Calculated properties

- BaBe2AsP [#107]: DFT (r2SCAN) first-neighbor distance r(Be–P) 2.26 Å, first-neighbor distance r(Be–As) 2.32 Å, first-neighbor distance r(Ba–P) 3.33 Å
- L21 Ni2ZrSn: HSE06+D3 ΔE_f -0.72 eV atom⁻¹
- BaCu2(PO4)2 [P-1]: DFT (r2SCAN) electron effective mass m_n* (density of states) 21 m_e, effective conduction band density of states (300 K) 2.4e+21 cm⁻³, ΔE to next CB (same spin) 3.43 eV, effective mass of holes 5.1 m_e, valence-band density-of-states effective mass 5.5 m_e, effective valence band density of states (300 K) 3.3e+20 cm⁻³
- LaAl(BO3)2 [#148]: DFT (r2SCAN) mean onsite force constant of the lanthanum atoms 155 N/m, mean onsite force constant of the aluminum atoms 299 N/m, mean onsite force constant of the boron atoms 639 N/m, mean onsite force constant of the oxygen atoms 344 N/m
- amorphous Zr–Si–O (16.7 at.% Zr, 16.7 at.% Si and 66.7 at.% O), N interstitial, site-averaged: hybrid DFT (HSE06) (remark: this method failed its lab check; a learned potential made the glass) charge-state transition level (+/0) referenced to the VBM 2.45 eV, donor ionization energy (+/0) 3.12 eV, acceptor ionization energy (0/−) 2.91 eV, charge-state transition level (0/−) under the CBM 2.66 eV, charge-state transition level (−/2−) referenced to the VBM 3.96 eV, charge-state transition level (−/2−) under the CBM 1.60 eV
- WRh4Pt7 [#2]: DFT (r2SCAN) cell volume per atom 14.8 Å³ per atom
- InCl2 [Pnna]: r2SCAN+rVV10 largest phonon frequency in the Brillouin zone 347 cm^-1, ω_LO,max at Γ 347 cm^-1, average phonon frequency ⟨ω⟩ 126 cm^-1, Θ_D from the first moment of the phonon DOS 243 K, widest phononic band gap 163 cm^-1, phonon zero-point energy E_ZP 23.5 meV per atom
- nickel monosulfide [#176]: hybrid DFT (HSE06) calculated band-gap energy 0.00 eV; vs experimental value: NiS (hexagonal NiAs-type, low-temperature phase, P63/mmc): band gap = 0.15 eV (single crystal, optical reflectivity)
- silicon dioxide [#20], electrons as charge carriers: HSE06 with spin–orbit coupling maximum power factor per unit relaxation time (PF/τ) at 300 K 3.1 ×10¹⁰ W/(m K² s), maximum power factor per unit relaxation time (PF/τ) at 600 K 8.7 ×10¹⁰ W/(m K² s), maximum power factor per unit relaxation time (PF/τ) at 900 K 16 ×10¹⁰ W/(m K² s)
- W3MoSe4S4 [P3m1]: r2SCAN+rVV10 energy separation between the two highest valence bands 0.06 eV
- Y2Ge5 [#59]: DFT (r2SCAN) hyperbolic window width 0.00 eV, mean imaginary part of the interband dielectric function from 800 to 2500 nm 37
- Mg4CrPd15 [#123]: DFT (r2SCAN) ΔE_f -0.40 eV atom⁻¹